- UNbC2 [R-3m]: the RPA on the volume (on r2SCAN's orbitals) RPA equilibrium volume 12.44 A^3/atom
- SnNa4O4 [#2]: the RPA on the volume (on PBEsol's orbitals) RPA equilibrium volume 14.99 A^3/atom [measured: volume 15.05 Å³/atom (293 K, diffraction)]